At the DFT-r2SCAN level, tetragonal HfSiAs in P4/nmm, No. 129 shows a bulk modulus of 131 GPa. At the PET-OMat-S (machine-learned potential) level, Cr3Co in Cmcm shows a bulk modulus of 155 GPa. According to r2SCAN+U, monoclinic LiFeAsO4 in Pc, No. 7 has a bulk modulus of 52 GPa. At the DFT-r2SCAN level, rhombohedral MgPdF6 (magnesium palladium fluoride) in R-3, No. 148 shows a bulk modulus of 39 GPa. According to r2SCAN+U, monoclinic Ba6Y2Fe4O15 (barium yttrium iron oxide) in P2/c, No. 13 has a bulk modulus of 93 GPa. At the DFT-r2SCAN level, rhombohedral NaErSe2 (sodium erbium selenide) in R-3m, No. 166 shows a bulk modulus of 44 GPa. According to DFT-r2SCAN, monoclinic Y-Pt-Sn compound Y2PtSn2 in C2/m, No. 12 has a bulk modulus of 90 GPa. According to SevenNet-0 (machine-learned potential), Pt8Al in I4/mmm has a bulk modulus of 212 GPa. According to r2SCAN+rVV10, rhombohedral RhSb3S8 in R-3m, No. 166 has a bulk modulus of 39 GPa. At the MACE-MPA-0 (machine-learned potential) level, tetragonal CoIn2S4 (cobalt indium sulfide) in I-4, No. 82 shows a bulk modulus of 27 GPa. According to DFT-r2SCAN, La2RhAu2 in C2/m has a bulk modulus of 72 GPa. At the r2SCAN+rVV10 level, monoclinic BaLaI4 (barium lanthanum iodide) in C2/c, No. 15 shows a bulk modulus of 25 GPa. According to r2SCAN+rVV10, triclinic C12H10Eu2O16 in P-1, No. 2 has a bulk modulus of 44 GPa. According to DFT-r2SCAN, tetragonal Hf4GaP (hafnium gallium phosphide) in I422, No. 97 has a bulk modulus of 143 GPa. According to r2SCAN+U+rVV10, MgCo2Si4O10F2 in P-1 has a bulk modulus of 66 GPa. According to DFT-r2SCAN, tetragonal LiCuO (lithium copper oxide) in I4/mmm, No. 139 has a bulk modulus of 80 GPa. At the r2SCAN+rVV10 level, hexagonal Sc10In3Te3 (scandium indium telluride) in P-62m, No. 189 shows a bulk modulus of 75 GPa. In the lab, CaFe2O4 (Pnma) shows a bulk modulus of 159 GPa (single crystal, single-crystal X-ray diffraction under pressure). According to r2SCAN+U, monoclinic CaFe2O4 (calcium iron oxide) in P2_1, No. 4 has a bulk modulus of 42 GPa. According to DFT-r2SCAN, Cs2Pt(IO3)6 in R-3 has a bulk modulus of 27 GPa. At the DFT-PBEsol level, tetragonal Mo-Zn-Cd compound MoZn4Cd2 in I4/mmm, No. 139 shows a bulk modulus of 100 GPa. At the DFT-r2SCAN level, orthorhombic Ca-Mn-Al compound CaMn2Al10 in Fmmm, No. 69 shows a bulk modulus of 84 GPa. According to DFT-r2SCAN, orthorhombic Ca-Mn-Pt compound Ca2MnPt2 in Immm, No. 71 has a bulk modulus of 83 GPa. At the DFT-r2SCAN level, monoclinic SmTiO3Cl in C2/m, No. 12 shows a bulk modulus of 96 GPa. At the DFT-r2SCAN level, Zr3NbC4 in R-3m shows a bulk modulus of 250 GPa. According to r2SCAN+rVV10, monoclinic Ba2SrCaTe4 (barium strontium calcium telluride) in P2/m, No. 10 has a bulk modulus of 35 GPa. According to r2SCAN+U, orthorhombic Sm3FeO6 (samarium iron oxide) in Cmc2_1, No. 36 has a bulk modulus of 143 GPa. According to DFT-r2SCAN, orthorhombic Sm-Pd-Ga compound SmPdGa in Pnma, No. 62 has a bulk modulus of 97 GPa. At the DFT-r2SCAN level, Ti5GaAs2 in I4/mcm shows a bulk modulus of 143 GPa. According to DFT-r2SCAN, hexagonal Sc-Pd-Ga compound ScPd2Ga3 in P6/mmm, No. 191 has a bulk modulus of 129 GPa. At the DFT-r2SCAN level, Sr7Sn(BO3)6 in R-3 shows a bulk modulus of 69 GPa. At the DFT-PBEsol level, MgLaNO in Pca21 shows a bulk modulus of 97 GPa. According to DFT-PBEsol, tetragonal RbMgAgTe2 (rubidium magnesium silver telluride) in I-4m2, No. 119 has a bulk modulus of 23 GPa.